Calculated properties

* SSb3Y4 [Cmmm]: r2SCAN+rVV10 450 nm reflectance 36 %, 550 nm reflectance 36 %, 633 nm reflectance 35 %, 650 nm reflectance 35 %
* PdV5 [Cmmm], -0.75% uniaxial strain along [001]: r2SCAN+rVV10 near-Fermi-level density of states (DOS, window half-width ≈ 0.2 eV) 0.838 states/eV per atom, energy difference ΔE with respect to the unstrained lattice 0.498 meV atom⁻¹, uniaxial stress σ (positive in tension) -1.650 GPa
* MgFe3P2 [C2/m]: r²SCAN plasma energy 1.97 eV, r.m.s. Fermi speed 2.32 ×10⁵ m/s, λ × ρ_0 32.6 ×10⁻¹⁶ Ω m², minimum unscreened plasma frequency 1.27 eV, max. plasma freq. 2.39 eV, electrical resistivity times electron mean free path (ρ·λ) for transport along the best axis 22.2 ×10⁻¹⁶ Ω m²
* CdHf3N [Pm-3m]: r²SCAN incompressibility 159 GPa
* CoLa2Mg4Pd [Amm2]: r2SCAN with spin–orbit coupling orbital moment of Co for c-axis magnetisation 0.069 μB, orbital moment of Pd for c-axis magnetisation 0.002 μB
* beta-lead(II) oxide [Pbcm], Pb self-interstitial (Pb_{i}): r2SCAN+rVV10 with HSE06 band edges (remark: further charges may be stable) E(0/+) - E_VBM 2.13 eV, E_CBM - E(0/+) 0.82 eV
* B1 rubidium chloride: optB88-vdW incompressibility 18 GPa [experiment: bulk modulus = 16.3 GPa (295 K, average of room-temperature measurements in Landolt-Börnstein)]
* cubic ScAl3(100)/tetragonal MoSi2(001) stack: r2SCAN+rVV10 interfacial work of separation 2.73 J/m2, shortest interatomic distance across the interface 2.48 angstrom, contact potential difference -0.871 eV
* tetragonal Bi2O2Te(103)/cubic NaBr(100) stack: r2SCAN+rVV10 interfacial work of separation 0.50 J/m2, shortest interatomic distance across the interface 2.38 angstrom, dipole potential step across the interface 0.20 eV
* C10H8CuN10 [P2_1/c]: r2SCAN+rVV10 energy above the convex hull 262 meV atom⁻¹, cohesive energy (E_coh) 5.00 eV/atom, ρ 1.74 g/cm^3
* Fe5Mo [C2/m]: PET-OMat-S (machine-learned potential) (remark: without LO-TO splitting) highest optical phonon frequency at Γ 295 1/cm
* IrLiTe2 [P-3m1]: r²SCAN atomic volume 22 Å^3/atom
* monoclinic HfO2 [P21/c], N on O's site next to interstitial H: PBE0 (remark: the host may rearrange around N_O–H_i(+5); N_O–H_i(+5) may not be converged) E(2+/5+) - E_VBM 1.36 eV
* Ga3Sc2 [Cmcm]: r²SCAN average Bader volume of Sc 12.6 Å3, average Bader volume of Ga 22.1 Å3
* As2In4NSb [I-4]: r²SCAN ρ 5.941 g/cm^3, nearest-neighbor distance averaged over all atoms 2.400 angstrom, cell parameter a 5.956 angstrom, cell parameter along the c axis 11.74 angstrom, mean first-shell distance ⟨R⟩ for the In site 2.216 angstrom
* BiO6ScZn2 [R3], neutral O vacancy (VO) (site 2 of 2), 40-atom cell: HSE calculated largest gap near E_F 1.665 eV, calculated energy separation between the highest filled and lowest empty states 1.665 eV
* Zr5GeSb3 [P63/mcm]: r²SCAN ε_2^inter(0.5 eV) 59, ε_2^inter(0.75 eV) 47, ε_2^inter(1 eV) 40, ε_2^inter(1.25 eV) 43, ε_2^inter(1.5 eV) 32, ε_2^inter(2 eV) 17
* Bi4O9Zn [P2/c]: r²SCAN stiffness coefficient c44 35.7 GPa, stiffness coefficient c55 45.5 GPa, stiffness coefficient c66 38.3 GPa, stiffness coefficient c15 -20.0 GPa, stiffness coefficient c25 -12.1 GPa, stiffness coefficient c35 -18.6 GPa
* scandium fluoride [P6/mmm]: HSE calculated band-gap energy 8.8 eV
* Mg2RhZn6 [P-3m1]: r²SCAN maximum ρλ over the transport axes 15.0 ×10⁻¹⁶ Ω m²
* CrRhV3 [C2/m]: r²SCAN maximum ρλ over the transport axes 15.3 ×10⁻¹⁶ Ω m², spin polarization P of the electric current -10 %
* Ir4La2NiSb3 [P-4m2]: r²SCAN unsigned on-site spin magnetic moment (Ni, w/ SOC) 0.67 μB
* N6Pa5Pu [C2/m]: r²SCAN unsigned on-site spin magnetic moment (Pu, w/ SOC) 4.01 μB, total spin magnetization with SOC 4.28 μB per formula unit
* PtSi3V12 [Pmmm]: r²SCAN nearest-neighbour V–V distance 2.29 angstrom, minimum V–Si interatomic distance 2.60 angstrom, minimum V–Pt interatomic distance 2.62 angstrom